First-principles data

Compound  Symmetry  Case  Theory  Remark  Result  experiment
rhombohedral Rh6 V7  #166  -  r²SCAN  -  electron occupation of the 3d subshell per vanadium atom 3.8; V 3d-band center vs. E_F (occupied states) -1.90 eV; electron occupation of the 4d subshell per rhodium atom 8.2; Rh 4d-band center vs. E_F (occupied states) -3.48 eV  -
tetragonal Cu2 S1 Te1  #115  -  GGA-PBEsol  -  bulk modulus 82 GPa  -
double perovskite Sr2AlNbO6  -  -  DD-PBE0  -  theoretical direct band gap 5.150 eV  -
monoclinic As1 Ce1 Na1 O5  #15  -  r2SCAN shifted to the HSE06 gap  -  refractive index n (λ → ∞) 1.80; ε_inf 3.24; n at 589 nm 1.84; optical anisotropy Δn in the long-wavelength limit 0.170; birefringence Δn at 589 nm 0.188; Abbe number V_d 28  -
monoclinic Nb1 Pd8 V2  #12  -  r²SCAN  -  D(E_F) 0.75 per eV per atom  -
V2TiMoS8  Pmm2  neutral S vacancy (next to 2 Ti and 1 V), 24-atom cell, from the pure elements  LDA  doubtful: it includes the strain energy of another functional's geometry  E_form 1.81 eV  -
cubic Ag2 B1 Zn6  #225  -  PET-MAD-S 1.6 (machine-learned potential)  doubtful: the cell is unstable against strain in DFT  elastic constant C11 159.4 GPa; elastic constant C12 57.33 GPa; elastic constant C44 -6.99 GPa  -
trigonal S4 Se3 Sn4 Te1  #156  -  mBEEF  -  theoretical E_gap 0.00 eV  -
orthorhombic Br2 Cl1 I1 Rb4  #74  -  r2SCAN+rVV10  -  absolute value of eQV_zz/h at the chlorine nucleus 1.13 MHz; highest NQR transition frequency for Cl 0.570 MHz  -
Fe6SiB2  Immm  -  r²SCAN  -  magnetization M 1.51 μB per atom  -
low-temperature argyrodite Li6AsS5I  -  -  r²SCAN  -  stiffness coefficient c44 15.1 GPa; stiffness coefficient c55 14.4 GPa; stiffness coefficient c66 15.7 GPa; stiffness coefficient c15 1.9 GPa; stiffness coefficient c25 0.2 GPa; stiffness coefficient c35 0.3 GPa  -
Pd2SnBi  Pmmn  -  r²SCAN  metallic, and in good metals electrons carry most of the heat  bulk/shear modulus ratio 4.22; P-wave velocity V_P 3.65 km s⁻¹; v_t 1.55 km s⁻¹; v_m 1.75 km s⁻¹; Debye temperature T_D 188 K; minimum phonon thermal conductivity 0.49 W/(m K)  -
monoclinic Cr1 Cs1 O7 V2  #13  T = 600 K  r2SCAN+U  -  median v_g (heat carriers, lowest-κ direction) 1.6 km s⁻¹; median lifetime of heat-carrying phonons along the direction of lowest thermal conductivity 9.6 ps  -
MgTi4N5  C2/m  double counting: following, bands: pbesol, kelvin: 600  PBEsol+DMFT at 600 K  -  spectral weight on magnetic ions normalised to the total at the poorer edge of the DMFT energy gap, assigned 0 if there is no gap or a broad band sets it 0.00 %  -
orthorhombic Br5 Cs1 In1 Rb1  #47  -  PBEsol+D3(BJ)  -  highest Γ-point phonon frequency of the simulation cell 200.7 cm-1  -
orthorhombic Ge4 Se1 Te3  #26  -  r2SCAN+rVV10  -  theoretical E_gap 0.48 eV  -
Sn(100) on BaO-ended BaZrO3(001) (cubic perovskite structure)  -  -  r2SCAN+rVV10  this method failed a lab check: a work of adhesion's change between two substrates  ideal work of separation 0.640 J/m^2; work of adhesion W_ad (at most 2γ_metal) 0.644 J/m^2; angle of contact 85.2 degrees  -
Li2ScTiO4  Imm2  -  r2SCAN+U  -  principal EFG component V_zz at the Sc site -2.62 ×10²¹ V/m²; η of the EFG at Sc 0.94; absolute value of eQV_zz/h at the scandium nucleus 13.9 MHz; highest NQR transition frequency for Sc 2.70 MHz; principal EFG component V_zz at the Ti site 6.42 ×10²¹ V/m²; η of the EFG at Ti 0.30  -
monoclinic As2 O8 Si1 Sr1  #12  (112) face, top layer O, then O and As  r²SCAN  -  surface formation energy 0.62 J/m^2  -
ZnTiTa  P4/nmm  -  r²SCAN  -  V/N 16.5 Å³/atom  -
matlockite-type SrClF  #129  -  revPBE  -  elastic constant C33 50.2 GPa; elastic constant C44 19.9 GPa; elastic constant C66 21.6 GPa  C33 = 76.8 GPa (ultrasonic and Brillouin scattering), C44 = 28.7 GPa (ultrasonic and Brillouin scattering), C66 = 31.5 GPa (ultrasonic and Brillouin scattering)
orthorhombic Au2 Mg3 Zn1  #65  under uniaxial strain of -3% in the [010] direction  TPSS  doubtful: the k-mesh, or the interpolation on it, may be too coarse  near-Fermi-level density of states (DOS, window half-width ≈ 0.2 eV) 0.264 states/eV per atom  -
tetragonal Al1 Ga1 Sr1 Zn2  #107  -  r²SCAN  -  principal EFG component V_zz at the Sr site 2.17 ×10²¹ V/m²; η of the EFG at Sr 0.00; absolute value of eQV_zz/h at the strontium nucleus 16.0 MHz; highest NQR transition frequency for Sr 2.67 MHz; principal EFG component V_zz at the Zn site -2.15 ×10²¹ V/m²; η of the EFG at Zn 0.12  -
orthorhombic F1 N1 Zn2  #33  -  r²SCAN  -  bulk modulus 43 GPa  -
tetragonal Al2 Au1 La1 Pt1  #129  -  LDA  doubtful: it includes the strain energy of another functional's geometry  ΔH_f -0.96 eV/atom  -
orthorhombic Cd4 Se1 Te3  #25  antisite Te on the Se sublattice, under the most favorable growth conditions for the defect  r2SCAN+rVV10 with HSE06 band edges  -  energy of defect formation with the Fermi level at the gap centre -0.06 eV  -
monoclinic Bi2 Ge2 O7  #12  -  a calculation of effective masses (r2SCAN on HSE06's structure, without spin-orbit coupling)  -  splitting between the spin-up and spin-down conduction band minima 0.00 eV; energy separation to the next conduction band at the CBM 2.02 eV; minimum splitting between the top two valence bands near the VBM 1.13 eV; hole effective mass in the lightest direction 0.93 mₑ; maximum eigenvalue of the hole effective-mass tensor 5.05 mₑ; magnitude of the exchange splitting of the valence band edge 0.00 eV  -
monoclinic Bi2 Ca1 S6 Zr1  #15  -  r²SCAN  -  ΔH_f -1.22 eV/atom  -
monoclinic In2 Pd3 Zn2  #12  -  r²SCAN  -  Re ε_r at 633 nm wavelength -8.4; optical dielectric constant (imaginary part, 633 nm) 8.4  -
cubic Au2 Sn1  #225  -  r²SCAN  doubtful  mass per unit volume 12.76 g/cm^3  -
monoclinic Cs2 I6 In1 V1  #12  -  r2SCAN+U+rVV10  -  energy above hull (E_hull) 107 meV/atom; mass per unit volume 4.67 g/cm^3; formation energy with SOC -1.036 eV/atom  -
orthorhombic Ni1 Pd6 Ti2  #69  -  r²SCAN  metallic, and in good metals electrons carry most of the heat  bulk/shear modulus ratio 2.87; P-wave velocity V_P 5.09 km s⁻¹; v_t 2.48 km s⁻¹; v_m 2.79 km s⁻¹; Debye temperature T_D 340 K; minimum phonon thermal conductivity 0.94 W/(m K)  -